Simulation summary

With DFT-r2SCAN, we obtain for La2Rh3ZnSb4 (space group P-4m2, #115) a perceptual lightness L* of 73, an a* value of 0.00, a colour coordinate b* of 0.00 and a chroma C* of 0.00. Calculations on Ca2NiCuGa (space group Imm2, #44) with DFT-r2SCAN yield a calcium 3d density of states at the Fermi energy per eV per calcium atom of 0.37, a nickel 3d density of states at the Fermi energy per eV per nickel atom of 0.59, a copper 3d density of states at the Fermi energy per eV per copper atom of 0.091, a gallium 4s density of states at the Fermi energy per eV per gallium atom of 0.027 and a gallium 4p density of states at the Fermi energy per eV per gallium atom of 0.92. With DFT-r2SCAN, we obtain for CrW2TeO12 (space group P1, #1) an effective mass of holes in a direction inclined at 6° to [110] of 2.5 m₀, an effective mass of holes in a direction inclined at 2° to [1−10] of 3.1 m₀ and a hole effective mass at 6° from the c* axis of 10 m₀. Calculations on TiPdAgIn (space group F-43m, #216) with DFT-r2SCAN yield a ΔHf of -0.3 eV per atom. Calculations on Ba2NiAgN (space group P4/mmm, #123) with DFT-r2SCAN yield a real dielectric function ε1(633 nm) of 1.2 and an imaginary dielectric function ε2(633 nm) of 9.1. Calculations on Ca2BiMnO6 (space group P21/c) with DFT-r2SCAN yield a bulk elastic modulus of 149 GPa. Calculations on Fe2RhCl8 (space group Cm, #8) with r2SCAN+U+rVV10 yield an electric field gradient Vzz at Rh of 0.92 ×10²¹ V/m² and an EFG asymmetry parameter η at the Rh site of 0.10. Calculations on CaPtGe (space group Pnma, #62) with DFT-r2SCAN yield a reflectivity (450 nm) of 33 %, a reflectivity (550 nm) of 54 %, a reflectivity (633 nm) of 55 % and a reflectivity (650 nm) of 55 %. With MACE-MPA-0 (machine-learned potential), we obtain for Fe5Co4Pt (space group P4/mmm, #123) a Hill shear modulus of 81.46 GPa, a VRH Young's modulus of 215.9 GPa, an elastic stiffness c11 of 278.6 GPa, an elastic stiffness c12 of 142.2 GPa, an elastic stiffness c13 of 190.1 GPa and an elastic stiffness c33 of 254.1 GPa. With HSE06 with spin-orbit coupling, we obtain for sodium bismuth disulfide (NaBiS2) (space group R-3m, #166) a theoretical energy gap of 1.5 eV. In the lab, NaBiS2 (alloy, Fm-3m) shows a band gap of 1.4 eV (nanostructure, optical absorption). Calculations on Cs2PdI2Cl4 (space group I4/mmm, #139) with r2SCAN + spin-orbit coupling (remark: The undoped crystal's own electrons and holes change the coefficient by 10 μV/K or more up to 10¹⁸ per cm³ at 600 K and up to 10¹⁹ at 900 K, and the second set's often at heavier doping and lower temperature too. Those values, of which some even have their sign reversed, hang on the gap, and on giving electrons and holes the same relaxation time. r2SCAN usually makes a gap too narrow. HSE06 gives these bands a gap of 1.30 eV) yield a ni at 600 K of 1.6e+17 per cm³ and a ni at 900 K of 3.1e+18 per cm³. With DFT-r2SCAN, we obtain for CaLaNi6Pd2B2 (space group P6/mmm) an electric field gradient Vzz at Ca of 4.11 ×10²¹ V/m², an EFG asymmetry parameter η at the Ca site of 0.00, a magnitude of e²qQ/h at the Ca site of 4.06 MHz, a highest ν_NQR(Ca) of 0.869 MHz, an electric field gradient Vzz at La of 25.5 ×10²¹ V/m² and an EFG asymmetry parameter η at the La site of 0.00.